DFT-r2SCAN gives MgZr2B4C (space group R-3m) a net moment of 0.00 μB per atom.

derived from the RPA on formation and cohesion (on r2SCAN's orbitals) gives SnMo6S8 (space group R-3) a formation energy per S atom by the RPA of -1.34 eV.

PET-MAD-S 1.6 (machine-learned potential) predicts that cubic Cu3Nb (space group #225) has an energy of formation of 0.12 eV per atom.

r2SCAN+rVV10 predicts that CaY3Bi4 (space group P2/c) has a resistivity times mean free path along worst axis of 54.5 ×10⁻¹⁶ Ω m².

r2SCAN+rVV10 gives the (110) surface of ScTiO (space group P4/nmm) a surface energy of 1.60 J/m².

r2SCAN+rVV10 gives Y3Sc3RuBi2 (space group P-62m) a states at Fermi level with spin-orbit coupling of 0.79 per eV per atom.

DFT-r2SCAN predicts that orthorhombic AuBa (space group #62) (remark: metallic, and in good metals electrons carry most of the heat) has an electronic thermal conductivity by Wiedemann Franz at 300 K of 15 W/(m K), a bulk over shear modulus of 2.66, a longitudinal sound speed of 2.48 km/s, a transverse sound speed of 1.24 km/s, a mean sound speed of 1.39 km/s, a Debye temperature of 129 K and a minimum lattice thermal conductivity of 0.27 W/(m K).

DFT-r2SCAN gives cubic GaPtMo3N (space group #198) a mean Bader basin volume (Mo) of 13.2 Å³, a mean Bader basin volume (Pt) of 19.4 Å³, a mean Bader basin volume (Ga) of 11.9 Å³ and a mean Bader basin volume (N) of 8.8 Å³.

r2SCAN+D3(BJ) gives monoclinic HfSeTe (space group #8) a density of states within about 0.4 eV of the Fermi level of 0.141 states/eV per atom.

r2SCAN+rVV10 gives InP(110) (F-43m) deposited on ZnTe(110) (F-43m) a valence offset (film less substrate) of -0.44 eV.

DFT-r2SCAN gives monoclinic Ga2Pt8Ni (space group #12) a field gradient Vzz (Ni) of 4.73 ×10²¹ V/m², a quadrupole coupling size (Ni) of 18.5 MHz, a highest NQR line (Ni) of 9.44 MHz, a field gradient Vzz (Ga) of -5.58 ×10²¹ V/m² and a field gradient's asymmetry (Ga) of 0.42.

r2SCAN+rVV10 predicts that triclinic N4H18Te2O10F6S2 (space group #1) has a distance to the next valence band of 0.01 eV.

r2SCAN+U gives monoclinic Co3CrP4O16 (space group #6) a mean Bader charge (Co) of 1.84 e, a mean Bader charge (Cr) of 1.98 e, a mean Bader charge (P) of 3.87 e and a mean Bader charge (O) of -1.44 e.

r2SCAN+rVV10 with HSE06 band edges predicts that 1L-PtTe2/1L-In2Se3-up (remark: unreliable, as it has next to no gap; this method failed a lab check: barrier for holes) has a hole barrier from the lower sheet into the upper of -1.94 eV.

In experiments on undoped AgInTe2 (I-42d), the band gap is 1.04 eV. DFT-HSE06 gives Pt substituting for Ag in AgInTe2 (space group I-42d) (1 in 8) a theoretical widest gap near the Fermi level of 0.423 eV and a theoretical gap between filled and empty levels of 0.000 eV.

DFT-r2SCAN gives tetragonal Ga2ZnNb (space group #123) an interband ε2 (0.5 eV) of 42, an interband ε2 (0.75 eV) of 23, an interband ε2 (1 eV) of 17, an interband ε2 (1.25 eV) of 19, an interband ε2 (1.5 eV) of 16 and an interband ε2 (2 eV) of 16.

When MgSiO3 (enstatite, Pbca) is measured, the band gap is 8.8 eV (300 K, normal-incidence specular reflectance). evGW@r2SCAN predicts that monoclinic MgSiO3 (space group #12) has a theoretical smallest direct gap of 8.902 eV.

DFT-r2SCAN gives monoclinic Zn4Ag7Ca3 (space group #12) a bulk modulus of 67 GPa.

DFT-HSE06 gives Al on Ge's site in pyrochlore Y2Ge2O7 (space group Fd-3m) a transition level above valence band (+1/-1) of 0.84 eV and a transition level below conduction band (+1/-1) of 4.35 eV.

HSE12s gives monoclinic WS3 (space group #14) a theoretical smallest direct gap of 1.429 eV.

DFT-PBEsol gives tetragonal GaCd2LiTe4 (space group #82) a volume of 31.5 Å³ per atom.

r2SCAN+rVV10 with HSE06 band edges predicts that monoclinic GeNb2Te4 (space group #14) has a n type limit below conduction band of -0.69 eV.

DFT-r2SCAN gives Er3Si3O10F (space group P21/c) an electrons per atom (filled shells, Er 5d) of 1.1, a band centre from the valence band top (filled shells, Er 5d) of -3.00 eV, an electrons per atom (filled shells, Si 3p) of 0.9, a band centre from the valence band top (filled shells, Si 3p) of -4.01 eV, an electrons per atom (filled shells, O 2p) of 5.1 and a band centre from the valence band top (filled shells, O 2p) of -2.32 eV.

DFT-r2SCAN predicts that triclinic Ga4Sr3O9 (space group #2) has a density of 4.70 g/cm³, an energy above competing phases of -9 meV/atom and a cohesive energy of 5.19 eV/atom.

DFT-r2SCAN predicts that tetragonal PtLaSr2Ba (space group #123) has a nearest neighbours (La–Pt) of 2.83 Å, a nearest neighbours (Sr–Pt) of 3.11 Å and a nearest neighbours (Ba–Sr) of 4.21 Å.

r2SCAN+rVV10 with HSE06 band edges predicts that CdS(111)A (F-43m) deposited on Bi2Se3(0001) (R-3m) has a valence offset (film less substrate) of 0.352 eV and a conduction offset (film less substrate) of 2.24 eV.

r2SCAN+rVV10 shifted to the HSE06 gap predicts that trigonal Sr2RaS3 (space group #164) has a refractive index at long wavelengths of 2.09, an electronic permittivity of 4.36, a refractive index at 589 nm of 2.17, a birefringence at long wavelengths of 0.010, a birefringence at 589 nm of 0.014 and a Abbe number of 17.

DFT-r2SCAN predicts that Ho2Ni2Pb (space group Cmmm) has an absorption of a small sphere in water (400 to 700 nm) of 16 μm²/μm³ and an absorption of a small sphere in water (700 to 1350 nm) of 5.9 μm²/μm³.

r2SCAN+rVV10 predicts that tetragonal Bi3Ba5O (space group #140) has a bulk over shear modulus of 1.43, a longitudinal sound speed of 2.95 km/s, a transverse sound speed of 1.77 km/s, a mean sound speed of 1.96 km/s, a Debye temperature of 173 K and a minimum lattice thermal conductivity of 0.32 W/(m K).

DFT-r2SCAN gives trigonal Pt2RuSc3 (space group #164) a theoretical band gap of 0.00 eV.

DFT-r2SCAN predicts that orthorhombic SnNi3Ca2Ge (space group #51) has an elastic constant (C44) of 26.2 GPa, an elastic constant (C55) of 54.7 GPa and an elastic constant (C66) of 52.3 GPa.

DFT-HSE06 gives triclinic Pb2LiCsCl6 (space group #1) a theoretical least direct gap of 3.93 eV, a theoretical band gap with spin-orbit coupling of 2.79 eV and a theoretical least direct gap with spin-orbit coupling of 2.85 eV.